Computed values

With DFT-LDA, we obtain for orthorhombic barium disilicide ([010] axis strained by -3%, remaining dimensions unchanged) a theoretical smallest direct gap of 0.832 eV. In the lab, BaSi2 (Pnma) shows a smallest direct gap of 1.39 eV (film, 500 nm, 295 K, direct absorption edge from photocurrent spectrum).
With r2SCAN meta-GGA, we obtain for Al12RhY4 in Im-3m a mean Bader charge (Y) of 1.38 e, a mean Bader charge (Rh) of -3.56 e and a mean Bader charge (Al) of -0.16 e.
With HSE06 hybrid DFT, we obtain for a Ga vacancy in BGa7N8 in Cm (site 4b, x/a = 0.34, y/b = 0.24, z/c = 0.17) a transition level above valence band (+2/+1) of 0.75 eV, a transition level below conduction band (+2/+1) of 2.67 eV, a transition level above valence band (+1/0) of 1.64 eV, a transition level below conduction band (+1/0) of 1.78 eV, a transition level above valence band (0/-2) of 2.07 eV and a transition level below conduction band (0/-2) of 1.35 eV.
With HSE06 hybrid DFT, we obtain for BeO in P42/mnm (-1% uniaxial strain along [100]) a lattice constant c of 2.684 Å, a density of 2.944 g/cm³, a mean distance to the nearest neighbour of 1.611 Å, a shortest distance from O to its first shell of neighbours of 1.611 Å, a longest distance from O to its first shell of neighbours of 1.667 Å and a mean transverse strain of 0.248 %. As measured, unstrained BeO (β, P42/mnm) has a = 4.75, c = 2.74 Å. As measured, unstrained BeO (β, tetragonal, P42/mnm) has a density of 2.69 g/cm³ (theoretical density, high-temperature phase).
With r2SCAN+U and HSE06, we obtain for FeLaO6SnSr in Pc (remark: signs depend on the cell's orientation) a piezoelectric stress coefficient (e31) of -0.05 C/m², a piezoelectric stress coefficient (e32) of 0.07 C/m², a piezoelectric stress coefficient (e33) of 0.07 C/m² and a piezoelectric stress coefficient (e35) of -0.07 C/m².
With r2SCAN meta-GGA, we obtain for Ag2Sn2Y in I4/mmm a width of hyperbolic range of 0.00 eV and a mean interband ε2 from 800 to 2500 nm of 34.
With r2SCAN meta-GGA, we obtain for orthorhombic cesium lead tribromide an elastic constant C33 of 20.8 GPa.
Calculations on As2LaZr in R-3m with MACE-MPA-0 (machine-learned potential) yield a lowest optical phonon at the zone centre (negative if imaginary) of 116.5 cm⁻¹.
Calculations on BaAs2Nb2O9 in I4/mmm with r2SCAN+D3(BJ) yield a mean electron mass of 0.45 m_e.
Calculations on Mn3Co5 in Pmm2 with MACE-MPA-0 (machine-learned potential) yield a lowest optical phonon at the zone centre (negative if imaginary) of 105.0 cm⁻¹.
Calculations on C3Cr2Y2 in C2/m (double counting: fixed, bands: r2scan, kelvin: 600) with r2SCAN+DMFT at 600 K with a fixed double counting yield a magnetic ions' share of the states at the poorer edge of the gap by DMFT, taken as 0 if there is no gap or a wide band sets it of 0.00 %.
With r2SCAN+U, we obtain for GaO6V2 in Cm a Curie temperature of 15 K, a mean field temperature of 38 K, a Curie Weiss temperature of 38 K and a magnon bandwidth of 33 meV.